composition, source, unit-cell volume [Å³]
"CePdAs (P63/mmc, Z = 2)", measured, 129.6
"Mg2SiO4 (Pnma, 28 atoms per cell, 295 K, diffraction)", measured, 290.4
"SrMoO4 (I41/a, 24 atoms per cell)", measured, 350.2
"Rb2CrH2Cl5O (Pnma, Z = 4, 295 K, diffraction)", measured, 965.2
"TlClO4 (cubic, F-43m, 24 atoms per cell, high-temperature phase, above 266 C)", measured, 460.1
"K2C2O4 (Pbam, Z = 2, diffraction)", measured, 229.6
"ErI3 (BiI3 type, R-3, hexagonal axes, 24 atoms per cell)", measured, 999.1
"TiN (Fm-3m, 8 atoms per cell, diffraction)", measured, 75.42
"Te3As2 (C2/m, Z = 4, diffraction)", measured, 569.1
"Nb3Sn (Cr3Si type, Pm-3n, Z = 2)", measured, 148.1
"Al9Co2Sr (P6/mmm, Z = 1, single crystal, X-ray diffraction)", measured, 214.6
"CrBe12 (ThMn12 type, I4/mmm, 26 atoms per cell)", measured, 218.5
"Mg2SiO4 (Fd-3m, Z = 8, powder X-ray diffraction)", measured, 524.5
"Bi2Fe4O9 (orthorhombic Pbam, Pbam, 30 atoms per cell, 300 K, neutron powder diffraction)", measured, 404.6
"Ca3Si2As4 (P21/c, Z = 4, diffraction)", measured, 861
"CaMn(CO3)2 (kutnahorite (dolomite type), R-3, hexagonal axes, Z = 3)", measured, 336.2
"Sn3Pd (Cmce, Z = 8, diffraction)", measured, 718.5
"ThOS (PbFCl type, P4/nmm, Z = 2, single crystal)", measured, 106.3
"Al3V (D022, I4/mmm, 8 atoms per cell)", measured, 118.9
"K2Pb(BeF4)2 (palmierite type, R-3m, hexagonal axes, 39 atoms per cell, X-ray diffraction)", measured, 528.3
"FeS2 (Pa-3, Z = 4, diffraction)", measured, 158.9
"PdO (P42/mmc, Z = 2)", measured, 49.43
"NaPr2RuO6 (P21/c, 20 atoms per cell, diffraction)", measured, 257.8
"CaSO4 (Cmcm, Z = 4, diffraction)", measured, 303.6